Crystal	Symmetry	experiment	Theory	Remark	Result
V2CrNiIr2Al2	P-4m2	-	r2SCAN	-	quadrupole coupling size (Cr) 1.10 MHz; highest NQR line (Cr) 0.548 MHz; field gradient Vzz (Ni) -3.86 ×10²¹ V/m²; field gradient's asymmetry (Ni) 0.00; quadrupole coupling size (Ni) 15.1 MHz; highest NQR line (Ni) 7.57 MHz
Fr3GaO3	C2/m	-	r²SCAN+rVV10	-	electron density of states mass 0.26 m_e; effective density of conduction states at 300 K 3.3e+18 per cm³; distance to the next conduction band 1.45 eV; hole mass 13 m_e; hole density of states mass 15 m_e; effective density of valence states at 300 K 1.4e+21 per cm³
Ni5GeSn	P4/mmm	-	PBEsol	-	density of states within about 0.2 eV of the Fermi level 0.511 states/eV per atom; shear modulus (Hill average) 65.33 GPa; Young's modulus (Hill average) 173.8 GPa; elastic constant C11 215.2 GPa; elastic constant C12 130.6 GPa; elastic constant C13 155.0 GPa
La2EuS4	I-42d	-	r2SCAN	-	site moments (Eu) 6.79 μB
amorphous Ge43Te36Se21	-	-	r²SCAN with HSE06's shift	a learned potential made the glass	refractive index at 1550 nm 3.996
SrLa3Ga2	Pmc21	-	r2SCAN	-	volume 32 Å³ per atom
C3H5Cl5NNb	Pna21	-	TASK	-	calculated smallest direct gap 3.135 eV
Pd4Zn3In	R-3m	-	r2SCAN	-	width of hyperbolic range 0.00 eV; mean interband ε2 from 800 to 2500 nm 14
Mn2ZnAs2	P-3m1	volume = 19.13 Å³/atom (diffraction)	LAK	-	volume 23 Å³ per atom
NiPd3Sb2	Cmc21	-	r2SCAN	-	energy of formation -0.4 eV per atom
Rb2KLaBr6	P21/c	-	r²SCAN+rVV10	-	distance to the next valence band 0.00 eV
NaAg3F6	Amm2	-	r2SCAN	-	largest spin moment within a sphere 0.45 μB